| Formula | Space group | System | Method | Theoretical band gap [eV] | measured |
|---|---|---|---|---|---|
| Pd₃S | No. 63 | - | HSE06 | 0.0 | - |
| Sc5SbSe5 | C2/m | - | r2SCAN | 0.0 | - |
| zinc selenide (ZnSe) | No. 160 | - | HSE06 | 2.5 | ZnSe (sphalerite, F-43m): band gap 2.58 eV (at Γ) |
| AlSnAsO₆ | No. 163 | - | HSE06 | 3.7 | - |
| RbKMnF6 | F-43m | spins parallel | GW (G0W0@r²SCAN) | 7.5 | - |
| hexavanadium tridecaoxide (V₆O₁₃) | No. 12 | - | r²SCAN+U | 0.0 | V6O13 (phase not stated): band gap 0.12 eV (100 K, insulating phase, approximate, angle-integrated photoemission gap, soft X-ray photoemission) |
| ordered Mg₀.₂₅Zn₀.₇₅S | No. 215 | - | HSE06 | 3.6 | Mg0.25Zn0.75S (alloy, P63mc): band gap 3.95 eV (film, 300 K, optical transmission) |
| Li2MnGeSe4 | Pc | - | r2SCAN | 1.9 | - |
| Mg2SnZnO4 | P2/m | - | LDA | 0.7 | - |
| Cs₂Cu₂TiSe₄ | No. 132 | - | HSE06 | 2.2 | - |
| Sc₄Ru₃Co | No. 139 | - | HSE03 | 0.0 | - |
| NiCo3S4 | P-42m | - | r²SCAN+rVV10 | 0.0 | - |
| MgPtZnIn | No. 216 | - | WC | 0.0 | - |
| MgAuZn3 | P21/m | - | r2SCAN | 0.0 | - |
| ZnNiTi(PO4)3 | R3c | - | HSE06 | 0.9 | - |
| RbAcSe₂ | No. 194 | - | optB86b-vdW | 2.4 | - |